{"compound": "tetragonal TiZr₂HfN₄", "space_group": "I4̄m2", "method": "r²SCAN", "formation energy [eV per atom]": -1.89}
{"compound": "Ti2O3F2", "space_group": "Cm", "method": "vdW-DF3-opt2", "volume [Å³ per atom]": 13.1}
{"compound": "ScRh2Sb", "space_group": "Fm-3m", "method": "r²SCAN", "density [g/cm³]": 9.36, "energy above competing phases [meV/atom]": 66, "cohesive energy [eV/atom]": 5.19, "states at Fermi level [per eV per atom]": 0.92}
{"compound": "rhombohedral Al₂PtO₄H", "space_group": "R3̄m", "method": "PBE", "density [g/cm³]": 7.04, "energy above competing phases [meV/atom]": 20, "cohesive energy [eV/atom]": 5.50, "states at Fermi level [per eV per atom]": 0.07}
{"compound": "rhombohedral AlScCO", "space_group": "R3̄m", "method": "r²SCAN", "net magnetic moment [μB per atom]": 0.00}
{"compound": "Na5CuOTe2", "space_group": "P4mm", "method": "r²SCAN", "electronic permittivity": 3.78, "lowest optical vibration [cm⁻¹]": 40, "highest vibration at Γ, with the longitudinal shift [cm⁻¹]": 712, "frequency of Na in step with its own copies [cm⁻¹]": 160}
{"compound": "cubic AgKCs₂Cl₆", "space_group": "Fm3̄m", "method": "r²SCAN+rVV10", "net magnetic moment [μB per atom]": 0.00}
{"compound": "cubic MgO", "space_group": "Fm3̄m", "system": "+2% biaxial strain parallel to (111)", "lab value": "unstrained MgO (rocksalt, Fm-3m): highest zone-centre phonon = 401 cm⁻¹ (powder, IR absorption)", "method": "PBEsol", "remark": "without LO-TO splitting", "highest zone-center phonon frequency [cm⁻¹]": 363}
{"compound": "rhombohedral AuK₃Se₂", "space_group": "R3̄c", "method": "r²SCAN+rVV10", "net magnetic moment [μB per atom]": 0.00}
{"compound": "cubic AlBa₂SbO₆", "space_group": "Fm3̄m", "method": "PBE", "bulk modulus [GPa]": 145}
{"compound": "tetragonal ordered LiI₀.₅Br₀.₅", "space_group": "P4mm", "method": "r²SCAN+D4", "lowest optical vibration [cm⁻¹]": 87, "highest vibration at Γ, with the longitudinal shift [cm⁻¹]": 361, "total width of the hyperbolic ranges [cm⁻¹]": 70, "lowest polar vibration [cm⁻¹]": 242}
{"compound": "orthorhombic Sn₂AgLaO₆", "space_group": "Pmn2₁", "method": "r²SCAN", "density [g/cm³]": 7.43, "energy above competing phases [meV/atom]": 94, "cohesive energy [eV/atom]": 5.07}
{"compound": "orthorhombic In₂Mg₂Li", "space_group": "Cmcm", "method": "PBEsol", "density [g/cm³]": 4.44, "states at Fermi level [per eV per atom]": 0.36}
{"compound": "hexagonal GaS", "space_group": "P6₃mc", "system": "2D form, 2L", "method": "MACE-MPA-0+D3(BJ) (machine-learned potential)", "cleavage energy [J/m²]": 0.32}
{"compound": "orthorhombic SnTi₂Sb₃", "space_group": "Fmm2", "method": "r²SCAN", "width of the hyperbolic range of photon energy [eV]": 0.00, "chroma C*": 1, "lightness L*": 79, "redness a*": 0.00, "yellowness b*": 0.00, "least plasma energy over polarisations [eV]": 2.69}
{"compound": "cubic Ag₂Se", "space_group": "Fm3̄m", "method": "r²SCAN", "net magnetic moment [μB per atom]": 0.00}